Within DFT (r2SCAN), tetragonal CaB2C2 (space group P4/mbm) is found to have a volume of 10.7 Å³ per atom.
orthorhombic AgYBaTe3 (space group Cmcm) was studied in optB86b-vdW, where its volume equals 31.6 Å³ per atom. In experiments on it, the volume is 31.42 Å³/atom (diffraction).
Within DFT (r2SCAN), L12 LuPt3 (space group Pm-3m) is found to have a volume of 16.6 Å³ per atom. As measured, LuPt3 (Pm-3m) has a volume of 16.33 Å³/atom (diffraction).
cubic BAs was studied in WC, where its volume equals 13.6 Å³ per atom. In experiments on it, the volume is 13.63 Å³/atom (diffraction).
rhombohedral Mg4N2Se (space group R-3m) was studied in r²SCANh, where its volume equals 16.1 Å³ per atom.
Within MACE-MPA-0 (machine-learned potential), trigonal HfSiC2 (space group P3m1) (remark: doubtful: it relaxed to a cell whose proportions differ from the given one's by over 8%) is found to have a volume of 13.0 Å³ per atom.
tetragonal Mn2ZnCl6 (space group P42/mnm) was studied in r²SCAN+U, where its volume equals 22.3 Å³ per atom.
hexagonal CaPoO3 (space group P63) was studied in DFT (r2SCAN), where its volume equals 19.0 Å³ per atom.
rock-salt NbC (space group Fm-3m) (at 5 GPa) was studied in DFT (r2SCAN), where its volume equals 11.1 Å³ per atom. In experiments on NbC (Fm-3m) at ambient pressure, the volume is 11.16 Å³/atom (diffraction).
Within r²SCAN+U, rhombohedral PdNi4O5 (space group R-3m) is found to have a volume of 9.6 Å³ per atom.
Within DFT (r2SCAN), orthorhombic CuLa2 (space group Cmcm) is found to have a volume of 30.1 Å³ per atom.
orthorhombic VThB4 (space group Cmmm) was studied in DFT (r2SCAN), where its volume equals 11.0 Å³ per atom.
orthorhombic CoF3 (space group Imma) was studied in r²SCAN+rVV10, where its volume equals 15.2 Å³ per atom. As measured, CoF3 (R-3c) has a volume of 12.09 Å³/atom (diffraction).
hexagonal TcMoTe2 (space group P-6) was studied in r²SCAN+rVV10, where its volume equals 26.6 Å³ per atom.
Within DFT (r2SCAN), monoclinic V2Cs4O7 (space group C2/m) is found to have a volume of 21.8 Å³ per atom.
Within PET-OMAD-S (machine-learned potential), Li4HI3 (space group Pm-3m) is found to have a volume of 23.3 Å³ per atom.